| Crystal | Symmetry | Case | Theory | Remark | Result | lab value |
|---|---|---|---|---|---|---|
| Ga2Se2Te | #109 | - | r²SCAN | - | cell volume per atom 29.2 A^3/atom | volume 28.26 Å³/atom (diffraction) |
| NbN (100)/single-layer SnO | - | - | r2SCAN+rVV10 with HSE06 band edges | the sheet didn't stay whole; this method failed a lab check: a barrier's change between two contacts, against spectra | n-type Schottky barrier 1.42 eV; p-type Schottky barrier 2.57 eV | - |
| MnNi2Cu | P4/mmm | - | r2SCAN+SOC | - | orbital moment of Ni for c-axis magnetisation 0.029 μB; orbital moment of Cu for c-axis magnetisation 0.004 μB; m_orb(Ni) for M ∥ a 0.028 μB; m_orb(Cu) for M ∥ a 0.006 μB | - |
| Ag7Pd | #225 | - | r²SCAN | - | palladium 4d density of states at the Fermi energy per eV per palladium atom 0.15; silver 4d density of states at the Fermi energy per eV per silver atom 0.031 | - |
| Mn2Si2O7 | Cmcm | - | r2SCAN+U | - | Mn 3d orbital occupancy per atom 4.9; band center ε_3d − E_VBM of occupied Mn states -3.58 eV; Si 3p orbital occupancy per atom 0.9; band center ε_3p − E_VBM of occupied Si states -4.94 eV; O 2p orbital occupancy per atom 5.1; band center ε_2p − E_VBM of occupied O states -3.45 eV | - |
| ZrVSi on top of Cd2SeTe (001) | - | - | r²SCAN | - | specific interface energy γi -0.13 J/m2 | - |
| Ge2La2Ni | #12 | - | r²SCAN | - | shear modulus G 31.8 GPa; Young's modulus (Y) 82.6 GPa; Poisson's ratio ν 0.30; density 6.97 g/cm3; inverse volume compressibility 66.8 GPa; universal anisotropy 0.67 | - |
| GaAs/In0.4375Al0.125Ga0.4375P on GaAs(001) | - | - | HSE06+SOC | - | conduction band offset ΔEc (positive if lower in GaAs) 0.302 eV; valence band offset ΔEv (positive if lower in In0.4375Al0.125Ga0.4375P) 0.523 eV; computed bandgap of GaAs 1.304 eV; computed bandgap of In0.4375Al0.125Ga0.4375P 2.129 eV | - |
| CaPtGa2 | Cmcm | (010) surface, 15.1 Å film | HSE06 | - | computed band gap Eg 0.00 eV | - |
| Cs2GdScSe4 | P-3m1 | - | r2SCAN+rVV10 | - | mean net atomic charge of Cs from Bader analysis 0.76 e; mean net atomic charge of Gd from Bader analysis 1.85 e; mean net atomic charge of Sc from Bader analysis 1.84 e; mean net atomic charge of Se from Bader analysis -1.31 e | - |
| MgCrTeO6 | P-31c | - | r²SCAN | - | magnetic moment per atom 0.22 μB/atom | - |
| RhTi2 | #139 | uniaxial strain ∥ [001]: +3% | PBEsol | - | cell volume per atom 15.0 A^3/atom | - |
| non-crystalline In0.08As0.16Te0.76 | - | - | r2SCAN with HSE06's shift | - | index of refraction at 1550 nm 4.441 | - |
| Br4FPa | #87 | - | r2SCAN+rVV10 | - | mean net atomic charge of Pa from Bader analysis 2.62 e; mean net atomic charge of Br from Bader analysis -0.47 e; mean net atomic charge of F from Bader analysis -0.74 e | - |
| (110) CN2NbTi2 surface | #107 | 4.3 Å slab | r²SCAN | - | density of states N(E) averaged over approximately EF ± 0.2 eV 0.377 states/eV per atom | - |
| BBaBiS4 | #12 | B vacancy defect (VB) | r2SCAN with HSE06 band edges | - | ZPL energy for hole capture by the -3 charge state 1.47 eV; lattice relaxation energy for hole capture by the -3 charge state 0.85 eV; mean phonon energy Eph for capture of a hole by the -3 charge state 23 meV; classical barrier ΔEb for non-radiative hole capture in the -3 charge state 0.11 eV; emission peak energy for radiative hole capture in charge state -3 0.62 eV; emission linewidth at room temperature for hole capture by the -3 charge state 0.51 eV | - |